| Compound | Symmetry | System | Method | Remark | Highest Γ-point phonon frequency [cm^-1] | measured |
|---|---|---|---|---|---|---|
| β-HfMo2O8 | - | biaxial ε∥ = +2%, (001) plane | HSE06 | doubtful: the cell may not be fully relaxed; without LO-TO splitting | 1077 | - |
| Al2Se5 | C2/m | -2% uniaxial strain along [010] | SevenNet-0+D3(BJ) (machine-learned potential) | without LO-TO splitting | 404 | - |
| Br2SiY2 | R-3m, rhombohedral | - | r2SCAN+D3(BJ) | without LO-TO splitting | 338 | - |
| BCdMg2N3 | P6_3/mmc, hexagonal | - | PET-OMAD-S (machine-learned potential) | without LO-TO splitting | 1772 | - |
| Ca8N4Pt | F-43m, cubic | - | r2SCAN | without LO-TO splitting | 484 | - |
| Ba2CaMoO6 | C2/m, monoclinic | - | HISS | without LO-TO splitting | 856 | Ba2CaMoO6 (Fm-3m): highest zone-centre phonon = 802 cm⁻¹ (powder, Raman) |
| CoInV2 | Immm, orthorhombic | - | PET-OMat-S (machine-learned potential) | without LO-TO splitting | 275 | - |
| AgSe3Ta | Cmcm, orthorhombic | - | PBEsol | without LO-TO splitting | 247 | - |
| AgIn2Ti2Zr | I4/mmm, tetragonal | - | PET-OMat-S (machine-learned potential) | without LO-TO splitting | 233 | - |
| Au3InSc4 | R-3m, rhombohedral | biaxial ε∥ = -2%, (10-10) plane | PBEsol | without LO-TO splitting | 228 | - |
| N2O | Pnma, orthorhombic | at 2 GPa | PET-OMAD-S+D3(BJ) (machine-learned potential) | without LO-TO splitting | 2353 | - |
| Al3C3Y | P6_3/mmc, hexagonal | - | r2SCAN | without LO-TO splitting | 858 | - |
| C4HClN2S2 | P21/c | at 0.5 GPa | r2SCAN+D3(BJ) | without LO-TO splitting | 3171 | - |
| sphalerite TeZn | - | - | r2SCAN+rVV10 | without LO-TO splitting | 181 | highest zone-centre phonon = 177 cm⁻¹ (zinc blende, single crystal, 300 K, off-resonance Raman) |
| AgNi2PdSn2 | Cmmm, orthorhombic | biaxial ε∥ = +0.8%, (100) plane | r2SCAN | without LO-TO splitting | 238 | - |
| BiCa2CdSb | Cmc2_1, orthorhombic | - | r2SCAN | without LO-TO splitting | 226 | - |
| TiTaNb2 | Fm-3m | on the lattice of TiTaMo2 | LDA | without LO-TO splitting | 250 | - |
| Cu3Ru | Cmmm, orthorhombic | - | r2SCAN | without LO-TO splitting | 268 | - |
| As4BGa2In | R3m, rhombohedral | - | SevenNet-l3i5 (machine-learned potential) | without LO-TO splitting | 617 | - |
| Be3P2 | P6_3/mmc, hexagonal | - | r2SCAN+D4 | without LO-TO splitting | 738 | - |
| O3SiSn | R-3, rhombohedral | - | PBEsol | without LO-TO splitting | 775 | - |
| Mn2O7Rh2 | Fd-3m, cubic | - | r2SCAN+U | has imaginary modes; without LO-TO splitting | 753 | - |
| Ca2NiPd | Fm-3m | on the lattice of Ca2PtPd | HSEsol | doubtful: the cells may be in different spin or electronic states, so their differences needn't come from the stated change; without LO-TO splitting | 210 | - |
| CaGe2PtSi | I4mm, tetragonal | biaxial ε∥ = +2.4%, (110) plane | PBEsol | without LO-TO splitting | 364 | - |